First-principles data

We ran r²SCAN+rVV10 on AuPdSr$_2$Sb$_2$ (space group P$\bar{6}$m2) and found that its enthalpy of formation is -1.00 eV/atom. We ran r²SCAN+rVV10 on Cs3Rb2AgCl6 (space group C2/m) and found that its enthalpy of formation is -1.98 eV/atom. We ran r2SCAN meta-GGA on Hf2Sn2S5Se3 (space group Pm) (remark: doubtful: it includes the strain energy of another functional's geometry) and found that its enthalpy of formation is -1.08 eV/atom. We ran DFT-LDA on Cu$_3$SbS$_4$ (space group P$\bar{4}$3m) and found that its enthalpy of formation is -0.34 eV/atom. When Cu3SbS4 (I-42m) is measured, the formation enthalpy is -248 kJ/mol (powder, 298 K, EMF). When MgKAs (space group P4/nmm) is calculated with HSE06 hybrid DFT, the enthalpy of formation is -0.78 eV/atom. We ran r2SCAN meta-GGA on barium gallate (space group Ama2) and found that its enthalpy of formation is -2.44 eV/atom. We ran r²SCAN+U on LiV(SO4)2 (space group P1) and found that its enthalpy of formation is -1.92 eV/atom. We ran r2SCAN meta-GGA on Y$_2$BaS$_3$ (space group P$\bar{3}$m1) and found that its enthalpy of formation is -2.30 eV/atom. When Cu$_9$Ge (space group P4/mmm) is calculated with r2SCAN meta-GGA, the enthalpy of formation is 0.09 eV/atom. When EuBaH$_2$Br$_2$ (space group P4mm) is calculated with r2SCAN meta-GGA, the enthalpy of formation is -1.59 eV/atom. When Rb3AgMn2Br9 (space group P-3m1) is calculated with r²SCAN+U+rVV10, the enthalpy of formation is -1.39 eV/atom. When Sc$_3$Sb$_2$Se (space group Immm) is calculated with r2SCAN meta-GGA, the enthalpy of formation is -1.35 eV/atom.